Simulation summary

HSE06 hybrid DFT predicts that SnGe$_{6}$ (space group P$\bar{1}$) has a computed widest gap near the Fermi level of 0.244 eV and a computed gap between filled and empty levels of 0.244 eV. MGGAC predicts that W replacing Mo in Hg$_{2}$Mo$_{2}$O$_{7}$ (space group P2/c) (1 of 8 replaced) has a computed widest gap near the Fermi level of 2.275 eV and a computed gap between filled and empty levels of 2.275 eV. DFT (PBEsol) gives a neutral K interstitial in K2AgCoH6 (space group P-3m1) (30-atom cell) a computed widest gap near the Fermi level of 1.435 eV and a computed gap between filled and empty levels of 0.000 eV. HSE06 hybrid DFT predicts that Al replacing In (site 1 of 2) in In$_{2}$SnS$_{5}$ (space group P1) (1 of 8 replaced) has a computed widest gap near the Fermi level of 2.562 eV and a computed gap between filled and empty levels of 2.562 eV. PBE0-1/3 predicts that KNaMg$_{2}$P$_{2}$ (space group P4mm) has a computed widest gap near the Fermi level of 3.331 eV and a computed gap between filled and empty levels of 3.331 eV. RS-DDH predicts that S replacing O in K$_{3}$WO$_{3}$F$_{3}$ (space group R3) (1 of 9 replaced) has a computed widest gap near the Fermi level of 6.326 eV and a computed gap between filled and empty levels of 6.326 eV. In experiments on undoped K3WO3F3 (monoclinic, Cm), the band gap is 4.3 eV (298 K). HSE06 hybrid DFT gives W on the Nb site (W_Nb) in Cs2AgNbSe4 (space group Fddd, No. 70) (1 out of 4) a computed widest gap near the Fermi level of 1.365 eV, a computed gap between filled and empty levels of 1.034 eV, a net spin moment of the cell of 1 μB and a largest spin moment on one atom of 0.717 μB. HSE06 hybrid DFT gives a neutral Sn vacancy in Sc2ZnSnN4 (space group Pm) (32-atom cell) (remark: doubtful) a computed widest gap near the Fermi level of 0.771 eV and a net spin moment of the cell of 2 μB. r2SCAN meta-GGA gives As substituting for N in Zn3WN4 (space group I-42m) (1 in 16) a computed widest gap near the Fermi level of 1.372 eV and a computed gap between filled and empty levels of 1.372 eV. As measured, undoped Zn3WN4 (Pmn21) has a band gap of 4.0 eV (powder, diffuse reflectance). r2SCAN meta-GGA gives Cd replacing Zn in wurtzite-stannite Cu$_{2}$ZnSiS$_{4}$ (1 of 4 replaced) a computed widest gap near the Fermi level of 1.695 eV and a computed gap between filled and empty levels of 1.695 eV. Experimentally, undoped Cu2ZnSiS4 (wurtz-stannite, Pmn21) has a band gap of 2.97 eV (300 K, indirect). GW (G0W0@PBE) gives neutral interstitial O in Sc$_{3}$In$_{2}$GaN$_{6}$ (space group P$\bar{3}$m1) (simulation box of 36 atoms) a computed widest gap near the Fermi level of 1.350 eV and a computed gap between filled and empty levels of 1.350 eV. r2SCAN meta-GGA predicts that a neutral Sr vacancy in Li$_{2}$SrAsH (space group Cmcm) (simulation box of 40 atoms) (remark: doubtful: the moment doesn't fit the electron count, so bands are partly filled on this k-mesh) has a computed widest gap near the Fermi level of 1.772 eV and a computed gap between filled and empty levels of 0.000 eV. HSE06 hybrid DFT gives a neutral S vacancy in AgHS (space group C2/m) (simulation box of 24 atoms) a computed widest gap near the Fermi level of 2.308 eV and a computed gap between filled and empty levels of 2.308 eV. HSE06 hybrid DFT predicts that As replacing Se in Cd$_{3}$HgS$_{3}$Se (space group Amm2) (1 of 4 replaced) has a computed widest gap near the Fermi level of 0.733 eV. r2SCANh gives InGaN2 (space group Pm) a computed widest gap near the Fermi level of 1.181 eV and a computed gap between filled and empty levels of 1.181 eV. When In0.5Ga0.5N (alloy, wurtzite, P63mc) is measured, the band gap is 1.75 eV (film, 295 K, optical absorption). DFT (PBEsol) predicts that Sn substituting for Ga in CuGaBr4 (space group I-4) (12.5% Sn) has a computed widest gap near the Fermi level of 1.263 eV and a computed gap between filled and empty levels of 0.128 eV. HSE06 hybrid DFT gives Li replacing Sn in 4H-SnS$_{2}$ (1 of 8 replaced) a computed widest gap near the Fermi level of 0.639 eV, a computed gap between filled and empty levels of 0.000 eV, a net spin moment of the cell of 3 μB and a largest spin moment on one atom of 0.320 μB. When undoped SnS2 (4-layer polytype, P63mc) is measured, the band gap is 2.22 eV (optical absorption). HSE06 hybrid DFT predicts that a neutral O vacancy (site 2 of 2) in K$_{2}$PbCr$_{2}$O$_{8}$ (space group R$\bar{3}$m) (simulation box of 26 atoms) (remark: doubtful) has a computed widest gap near the Fermi level of 1.261 eV. HSE12+SOC gives Co replacing Al (site 3 of 3) in Sc$_{2}$GaAl$_{3}$N$_{6}$ (space group P4mm) (1 of 12 replaced) a computed widest gap near the Fermi level of 2.254 eV and a computed gap between filled and empty levels of 2.254 eV. HSE06 hybrid DFT predicts that neutral interstitial Cu in GaPO$_{2}$S$_{2}$ (space group P1) (simulation box of 36 atoms) has a computed widest gap near the Fermi level of 1.441 eV, a computed gap between filled and empty levels of 1.062 eV, a net spin moment of the cell of 1 μB and a largest spin moment on one atom of 0.173 μB. DD-RSH-CAM predicts that CsRbAuCl (space group R3m) has a computed widest gap near the Fermi level of 4.510 eV and a computed gap between filled and empty levels of 4.510 eV. HSE06 hybrid DFT predicts that Ge replacing Al in TaIrCoAl (space group R3m) (1 of 8 replaced) has a computed widest gap near the Fermi level of 1.063 eV and a computed gap between filled and empty levels of 0.000 eV. r2SCAN meta-GGA predicts that braggite (PdPt$_{3}$S$_{4}$) has a computed widest gap near the Fermi level of 0.475 eV and a computed gap between filled and empty levels of 0.475 eV. SOGGA11 gives beta-BeO a computed widest gap near the Fermi level of 7.490 eV and a computed gap between filled and empty levels of 7.490 eV. Experimentally, BeO (P63mc) has a band gap of 10.5 eV.